Calculated properties

According to HSE06, ordered ZnTe0.25S0.75 (I-42m) has a calculated band gap of 2.7 eV.
According to r2SCAN+rVV10, C7H5AgN2 (P2_1/c) has a formation energy of 0.0 eV per atom.
According to HSE06, C12H18BrN4O3Re (P-1) has a calculated band gap of 4.8 eV.
According to r2SCAN, LiPd6As (P4/mmm) has a bulk modulus of 147 GPa.
At the r2SCAN+U level, K4AgCu3F12 (I4/mmm) shows a field gradient Vzz (K) of 0.79 ×10²¹ V/m², a field gradient's asymmetry (K) of 0.26, a quadrupole coupling size (K) of 1.15 MHz, a highest NQR line (K) of 0.582 MHz, a field gradient Vzz (Ag) of 13.4 ×10²¹ V/m² and a field gradient's asymmetry (Ag) of 0.00.
As measured, RbF (Fm-3m) has a bulk modulus of 27.7 GPa (295 K, average of room-temperature measurements in Landolt-Börnstein). According to r2SCAN, rocksalt rubidium fluoride (Fm-3m) has a gap slope with pressure of 131 meV/GPa, a calculated gap slope with log volume of -3.97 eV, a calculated least direct gap slope with log volume of -5.10 eV and a hydrostatic bulk modulus of 30.4 GPa.
According to r2SCAN with HSE06 band edges, the NiB–GaN(10-10) interface (remark: this method failed its lab check) has an electron barrier of 0.85 eV and a hole barrier of 2.30 eV.
At the PET-OMat-S (machine-learned potential) level, Ba3Ti2S7 (I4/mmm) shows a formation energy of -1.7 eV per atom.
At the HSE06 level, interstitial C in amorphous La2Si2O7 (mean over sites) (remark: this method failed its lab check; a learned potential made the glass) shows a transition level above valence band (0/-1) of 3.51 eV, a transition level below conduction band (0/-1) of 2.32 eV, a transition level above valence band (-1/-2) of 3.85 eV, a transition level below conduction band (-1/-2) of 1.98 eV, a transition level above valence band (-2/-3) of 4.65 eV and a transition level below conduction band (-2/-3) of 1.19 eV.
At the r2SCAN level, Mn5Ge3 (I4/mcm) shows an electrons per atom (filled shells, Mn 3d) of 5.7, a band centre from the Fermi level (filled shells, Mn 3d) of -2.71 eV, an electrons per atom (filled shells, Ge 4s) of 1.5, a band centre from the Fermi level (filled shells, Ge 4s) of -9.28 eV, an electrons per atom (filled shells, Ge 4p) of 3.4 and a band centre from the Fermi level (filled shells, Ge 4p) of -3.72 eV.
According to HSE06, Rb3Dy2BiTe6 (C2/m) (remark: 4f levels left out) has a calculated band gap of 2.7 eV.
At the r2SCAN level, ThFePN (P4/nmm) shows a nearest neighbours (Th–N) of 2.32 Å and a nearest neighbours (Fe–P) of 2.33 Å.
At the r2SCAN level, HfCr3Pt12 (P4/mmm) shows a states at the Fermi level per eV per atom of its element (Hf 5d) of 0.18, a states at the Fermi level per eV per atom of its element (Cr 3d) of 1.69 and a states at the Fermi level per eV per atom of its element (Pt 5d) of 1.03.
In the lab, TiC (Fm-3m) shows a mean surface energy of 1.19 J/m² (face). According to r2SCAN, the (100) cubic titanium carbide surface has a surface energy of 1.8 J/m².
According to r2SCAN, La3RhIrPtSn3 (P-6) has an interband ε2 (3 eV) of 16 and an interband ε2 (5 eV) of 9.7.
At the r2SCAN+rVV10 level, Fm-3m Pt(111) on R-3m NiBr2(0001) (remark: this method failed a lab check: work of separation) shows a work of separation of 0.544 J/m².
According to r2SCAN+U, rutile MoO2 (P42/mnm) has a rms displacement at 298 K (Mo, c) of 0.048 Å, a rms displacement at 298 K (Mo, perpendicular to c) of 0.053 Å, a rms displacement at 298 K (O, c) of 0.065 Å and a rms displacement at 298 K (O, perpendicular to c) of 0.072 Å.
According to r2SCAN+rVV10 with HSE06 band edges, Cs-site Ba in Cs2RbInP2 (Ibam) (at the allowed chemical potentials that minimize its formation energy) has a formation energy with Fermi level at valence band top (charge +1) of -0.20 eV and a formation energy with Fermi level at valence band top (charge 0) of 1.33 eV.
At the r2SCAN level, PuRh2Au (P4/mmm) shows a states at Fermi level with spin-orbit coupling of 0.82 per eV per atom.
At the HSE06 level, CuZnSi2O6 (C2/c) shows a sizes of the largest moments within atomic spheres (Cu) of 0.78 μB.
At the r2SCAN level, ordered Zr0.5Ti0.5Fe2 (F-43m) shows an interband ε2 (0.5 eV) of 25, an interband ε2 (0.75 eV) of 30, an interband ε2 (1 eV) of 46, an interband ε2 (1.25 eV) of 39, an interband ε2 (1.5 eV) of 35 and an interband ε2 (2 eV) of 28.
According to r2SCAN, the (100) Ni2AlO4 surface (Fd-3m) (terminated by a half-occupied layer of Al over Ni2O4) has a work function of 5.6 eV.
At the HSE06 level, Na2AgF4 (P2_1/c) shows an electronic permittivity of 2.27, a refractive index of 1.51, a birefringence of 0.126, a reflectance below the gap of 0.041 and an electronic polarisability of 6.74 Å³ per formula unit.
At the r2SCAN level, ScZr2P (Cmcm) shows a permittivity at 633 nm (ε1) of -0.37 and a permittivity at 633 nm (ε2) of 23.
According to r2SCAN+rVV10, CsTlCaBr6 (P312) has an electron density of states mass of 0.99 m_e, an effective density of conduction states at 300 K of 2.5e+19 per cm³, a distance to the next conduction band of 3.81 eV, a hole mass of 7.6 m_e, a hole density of states mass of 11 m_e and an effective density of valence states at 300 K of 9.3e+20 per cm³.
At the MACE-MPA-0 (machine-learned potential) level, Ba2CuS3 (Immm) shows a volume of 28 Å³ per atom.
At the r2SCAN+U level, SrLaCrSnO6 (Pc) shows a mean electron effective mass of 0.96 electron masses.
According to r2SCAN+U+rVV10, Na2Co(H2P2O7)2·4H2O (P2_1/m) has an electrons per atom (filled shells, O 2p) of 5.0 and a band centre from the valence band top (filled shells, O 2p) of -3.89 eV.
According to r2SCAN, Co3Ir (Cmmm) has an interband ε2 (3 eV) of 20 and an interband ε2 (5 eV) of 5.7.
At the r2SCAN shifted to the HSE06 gap level, LaCdAsO (P4/nmm) shows a refractive index at 589 nm (across c) of 3.68 and a refractive index at 589 nm (along c) of 3.43.
According to r2SCAN with HSE06 band edges, O vacancy in BaSn2O3 (C2/c) (site 4e at 0 0.63 0.25) (remark: further charges may be stable) has a zero phonon line (electron capture at charge +1) of 1.16 eV, a relaxation energy (electron capture at charge +1) of 0.39 eV, a mean phonon energy (electron capture at charge +1) of 49 meV, a lower bound on the Huang Rhys factor (electron capture at charge +1) of 7.9, a classical barrier to nonradiative capture (electron capture at charge +1) of 0.39 eV and an emission peak if radiative (electron capture at charge +1) of 0.77 eV.
At the PBEsol+DMFT at 600 K with a fixed double counting level, YFe2AlC (Cmcm) (double counting: fixed, bands: pbesol, kelvin: 600) shows a magnetic ions' share of the states at the poorer edge of the gap by DMFT, taken as 0 if there is no gap or a wide band sets it of 0.00 %.